Simulation summary

Compound, Space group, Functional, Remark, Formation enthalpy [eV/atom], experiment
IrGaO4, I41md, HSE06, -, -1.1, -
C14H18N2OS, P-1, r²SCAN+rVV10, -, -0.1, -
SnMoS2Se2, P3m1, revTPSS, doubtful: it includes the strain energy of another functional's geometry, -0.4, -
Rb3Y3TiS8, R-3m, r²SCAN+rVV10, -, -2.0, -
delta-tungsten monocarbide, -, r2SCAN, -, -0.2, "formation enthalpy -40.1 kJ/mol (at 298 K, by combustion calorimetry)"
Ca2AgScTe4, P2/m, r²SCAN+rVV10, -, -1.3, -
ZnVO3, Cmcm, r²SCAN+D3(BJ)-ATM, -, -2.2, -
ordered Sn0.5Ge0.5S2, P-42c, r2SCAN, -, -0.4, -
MnPt6Ni, P4/mmm, PBEsol, -, -0.2, -
ordered Mg0.75Hg0.25O, Cmmm, r2SCAN, -, -2.2, -
Cu3PtO6, R3, r2SCAN, -, -0.6, -
Tl2Si2O5, Pbcn, HSE06, -, -2.2, -
Ba2FeO4, I4/mmm, r²SCAN+U, -, -2.4, -
Ti2MnCu, Fm-3m, r2SCAN, -, -0.1, -
HfPtGe, Pnma, PET-MAD-S 1.6 (machine-learned potential), -, -1.0, -
Ba2PaSb3, C2/m, r²SCAN+rVV10, -, -1.1, -